Simulation summary

Crystal  Symmetry  Case  Functional  Remark  Result  experimental value
Sr3(BO3)P  P63/mmc  n-type carriers  HSE06 with spin–orbit coupling  -  Seebeck coefficient at 900 K (doping 1e+18 per cm³) -578 μV/K; Seebeck coefficient at 900 K (doping 1e+19 per cm³) -385 μV/K; Seebeck coefficient at 900 K (doping 1e+20 per cm³) -227 μV/K; Seebeck coefficient at 900 K (doping 1e+21 per cm³) -137 μV/K  -
film of I4/mmm Pt2Si(101) on Pnma Mg2SiO4(100)  -  -  r²SCAN+rVV10  -  shortest distance across 2.27 Å; interface dipole 1.23 eV  -
InTaI6  C2/m  -  r²SCAN+rVV10  -  permittivity at 633 nm (ε1) 8.5; permittivity at 633 nm (ε2) 6.8  -
Ra2LuPuO6  Fm-3m  -  r²SCAN+U  -  electrons per atom (filled shells, Lu 5d) 1.3; band centre from the valence band top (filled shells, Lu 5d) -2.67 eV; electrons per atom (filled shells, Lu 4f) 14; band centre from the valence band top (filled shells, Lu 4f) -1.88 eV; electrons per atom (filled shells, Pu 6d) 1.7; band centre from the valence band top (filled shells, Pu 6d) -3.13 eV  -
Na6MnCl8  Fm-3m  -  r²SCAN+U  without LO-TO splitting  highest zone-center phonon 227 cm-1  highest zone-centre phonon 208 cm⁻¹ (powder, Raman)
Fm-3m Ag(100) on Fm-3m BaSe(100)  -  -  r²SCAN+rVV10  -  shortest distance across 3.03 Å; interface dipole 1.57 eV  -
LiCeIn2Cl6  C2/m  -  r²SCAN+U  -  calculated band gap 2.1 eV  -
In2Ga2S5Se  C2  (100) surface, 13.9 Å film  r²SCAN+SOC  doubtful: it includes the strain energy of another functional's geometry  surface energy 0.2 J/m2  -
C5H11NO5S  P-1  -  r²SCAN+rVV10  -  elastic constant (C11) 35.7 GPa; elastic constant (C12) 9.1 GPa; elastic constant (C13) 7.7 GPa; elastic constant (C22) 30.6 GPa; elastic constant (C23) 11.7 GPa; elastic constant (C33) 23.1 GPa  -
Rb2PbHfTe4  P2/m  -  r²SCAN+rVV10 shifted to the HSE06 gap  -  refractive index at long wavelengths 2.97; electronic permittivity 8.84; refractive index at 589 nm 4.28; birefringence at long wavelengths 0.570; birefringence at 589 nm 2.634; onset of direct absorption at 1 per μm 1.27 eV  -
film of Pnma Ca2SiO4(100) on Fm-3m PbS(110)  -  -  r²SCAN+rVV10  -  work of separation 0.76 J/m²; shortest distance across 2.35 Å; interface dipole -2.28 eV  -
Sr2CoTaO6  Fm-3m  tungsten at the tantalum position (W_Ta)  HSE06 hybrid DFT  further charges may be stable  transition level above valence band (+1/0) 2.68 eV; transition level below conduction band (+1/0) 1.30 eV  -
Pb5SSe3Te  I4mm  -1.5% uniaxial deformation along [001]  GFN1-xTB (tight binding)  -  lowest optical phonon at the zone centre (negative if imaginary) -79.95 cm⁻¹  -
Zr2Nb4Au3C3  C2/c  -  r2SCAN meta-GGA  -  states at Fermi level with spin-orbit coupling 0.55 per eV per atom  -
L12 TiCo3  Pm-3m  -0.75% uniaxial strain along [111]  PBEsol+DMFT  -  largest lasting moment of a d shell in the paramagnet 0.304 μB; largest instantaneous moment of a d shell 1.616 μB; mass enhancement of the quasiparticles 1.595  -
Mg3HgZnSe5  R3m  on the lattice of Mg3HgZnS5  HSE06 hybrid DFT  -  calculated smallest direct gap 1.986 eV  -